- MgSb3 (space group Pmm2): r2SCAN+rVV10 free-carrier plasma energy without interband screening 4.56 eV, lowest of the three principal unscreened plasma energies 2.43 eV, ħω of the lowest plasmon 14.97 eV, solar absorptance at zero transmittance 37 %, fraction of daylight transmitted by a 10-nm-thick film 17 %, energy width ΔE of the hyperbolic window 0.27 eV
- HP-clinoenstatite magnesium metasilicate, lithium replacing magnesium (Li(Mg)), 4e Wyckoff site, (x, y, z) = (0, 0.73, 0.25): r2SCAN with HSE06 band edges (remark: further charges may be stable) 0–0 transition energy for electron capture starting from charge state 0 4.81 eV, relaxation energy for electron capture in charge state 0 1.39 eV, average vibrational quantum for electron capture by a centre of charge 0 86 meV, lower bound to the Huang-Rhys S factor for electron capture at a centre in charge state 0 16.2, classical energy barrier to non-radiative electron capture by the defect in charge state 0 2.10 eV, emission peak energy for radiative electron capture in charge state 0 3.42 eV
- BaGd2Se4 (space group Pnma), at 600 kelvin: r2SCAN+rVV10 phonon frequency at 50% of cumulative κ_lat (grain size 100 nm) 44 cm-1, phonon frequency at 90% of cumulative κ_lat (grain size 100 nm) 102 cm-1
- ZrTaNb (space group P3m1): PBEsol+SOC (remark: doubtful: it includes the strain energy of another functional's geometry) E_form 0.07 eV per atom
- Sr2HgO3 (space group I4/mmm): DFT-HSE06 volume 16.3 Å3/atom
- PdPtAgAu (space group R3m): DFT-r2SCAN L* 85, CIE a* 0.00, CIELAB yellow-blue coordinate b* 6, CIE 1976 a,b chroma 6
- Sc3Ga4 (space group Immm): DFT-r2SCAN d(log moment)/d(log volume) -0.84, bulk modulus 79.4 GPa
- Mg3HgO4 (space group Cmmm), Hg vacancy, in equilibrium with the phases into which the crystal would decompose: r2SCAN with HSE06 band edges (remark: further charges may be stable) formation energy with the Fermi level at midgap 0.39 eV
- SnGeSi4 (space group P3m1), 4 GPa: DFT-r2SCAN a-axis length 3.940 angstrom, c-axis length 9.704 angstrom, ρ_calc 3.865 g/cc, mean nearest-neighbour distance 2.376 angstrom, distance from silicon to the closest atom in its first coordination shell 2.310 angstrom, longest Si–X distance (X = first-shell neighbor) 2.549 angstrom
- Hf2ZnIn (space group P4/mmm): DFT-r2SCAN energy width ΔE of the hyperbolic window 0.00 eV, mean imaginary part of the interband dielectric function from 800 to 2500 nm 31
- HfF4 (space group I41/amd): r2SCAN shifted to the HSE06 gap direct optical absorption onset E_onset at 1 μm⁻¹ 9.29 eV, calculated E_onset − Eg 0.23 eV, direct optical absorption onset E_onset at 10 μm⁻¹ 9.87 eV, direct optical absorption coefficient α at λ = 589 nm 0.00 per μm, maximum theoretical PV efficiency for a 0.5-micrometer-thick absorber (direct absorption only) 0.0 %
- Hg2PuO5 (space group C2/c): DFT-r2SCAN ⟨V_Bader⟩(Hg) 21.0 Å³, ⟨V_Bader⟩(Pu) 14.3 Å³, ⟨V_Bader⟩(O) 13.9 Å³
- CuSc5Te8 (space group F-43m): r2SCAN+rVV10 and r2SCAN (remark: signs depend on the cell's orientation) piezoelectric constant e14 0.01 C/m²
- a-B0.5Si0.29Zn0.14P0.07O1.645: r2SCAN+rVV10 (remark: a learned potential made the glass) volumetric mass density 2.408 g/cc, Young's modulus 43.842 GPa, mean cation coordination number 3.522, bond length (mean) 1.558 angstrom, per-atom formation energy -2.532 eV per atom
- LaZrZn2 (space group P4/mmm): DFT-r2SCAN unsigned quadrupole coupling constant (QCC) of Zr 38.0 MHz, highest pure quadrupole resonance frequency of zirconium 11.4 MHz, zinc electric field gradient (Vzz) -0.27 ×10²¹ V/m², asymmetry parameter of the electric field gradient at Zn 0.00, unsigned quadrupole coupling constant (QCC) of Zn 0.809 MHz, highest pure quadrupole resonance frequency of zinc 0.243 MHz
- HfOSe (space group P2_13): DFT-r2SCAN E_form -2.61 eV per atom
- Ba3LaV2Mo2O12 (space group Pn-3m): DFT-r2SCAN maximum local moment m_max 1.46 μ_B, magnetization 0.00 T, absolute value of the spin polarization at EF 0.00 %
- HfO2–Pd3Rh interface: r2SCAN with HSE06 band edges (remark: a learned potential made the glass; doubtful) φBp 2.922 eV
- La2CuSi (space group Amm2): DFT-r2SCAN mean imaginary part of the interband dielectric function from 800 to 2500 nm 34
- NiV2Te4 (space group C2/m): DFT-r2SCAN plasma energy 1.02 eV, Fermi-surface rms average of vF 1.84 ×10⁵ m/s, bulk resistivity × electron mean free path 92.3 ×10⁻¹⁶ Ω m², lowest plasma frequency ωp 0.91 eV, max. plasma freq. 1.10 eV, electrical resistivity times electron mean free path (ρ·λ) for transport along the best axis 79.0 ×10⁻¹⁶ Ω m²
- Ca3Ir2Al2 (space group Pbcm): DFT-r2SCAN N_3d(EF) of Ca in states/(eV·Ca atom) 0.23, N_5d(EF) of Ir in states/(eV·Ir atom) 0.31, N_3p(EF) of Al in states/(eV·Al atom) 0.59
- Ag2Se (space group P212121): DFT-r2SCAN volume 20.1 Å3/atom [experiment: volume = 19.80 Å³/atom (diffraction)]
- CuMg14CoO16 (space group Pmmm): r2SCAN+U electron effective mass me* along the a direction 1.5 mₑ, electron effective mass along the b axis 24 mₑ
- Cs6OS2 (space group P-3m1): DFT-PBEsol isotropic shear modulus μ (Hill approximation) 6.84 GPa, VRH Young's modulus 18.29 GPa, C11 31.62 GPa, C12 10.90 GPa, C13 13.98 GPa
- strontium hexaaluminate (space group P6_3mc): DFT-r2SCAN electron polaron coupling constant α 1.98, electron polaron binding energy 179 meV, effective mass of the electron polaron 0.66 mₑ, average longitudinal optical (LO) phonon energy 88 meV
- InSbS3 (space group Pnma), antisite indium on the antimony sublattice (In(Sb)): r2SCAN+rVV10 with HSE06 band edges 0–0 transition energy for hole capture starting from charge state -1 1.71 eV, dFC (hole capture, initial charge state -1) 0.59 eV, mean phonon energy ħω for hole capture at q = -1 21 meV, lower bound on the electron–phonon coupling strength (Huang–Rhys S) for hole capture at defect charge -1 28.6, classical barrier for nonradiative hole capture in charge state -1 0.53 eV, PL peak position for radiative hole capture by the -1 charge state 1.12 eV
- tetragonal GeO2(100)/TiO2(100) [P4_2/mnm] interface: r2SCAN+rVV10 work of separation W_sep 2.66 J/m2, minimum interfacial distance 1.89 angstrom, interface dipole potential step ΔV 0.965 eV
- TiCo4Ga5 (space group P4/mmm): r2SCAN+SOC anisotropy constant K 0.22 MJ/m³, magnetic anisotropy energy (MAE) 0.042 meV per magnetic atom
- Ba3GdTiS6 (space group R-3c): DFT-HSE06 calculated band gap 1.99 eV
- C8H26Al2N4 (space group P-1): HSE06+D3 calculated smallest direct gap 5.137 eV
- Rb3NpF6 (space group P2_1/c): r2SCAN+U depth of the other spin channel's band edge below the valence band maximum 5.02 eV, energy separation between the spin-up and spin-down conduction band minima 0.11 eV
- NaLi3GeO4 (space group I4_1/a), at 300 kelvin: DFT-r2SCAN median free path ℓ of the phonons that carry heat 17 nm, median phonon group velocity (heat-carrying modes) 3.3 km/s, median phonon lifetime (heat-carrying modes) 4.4 ps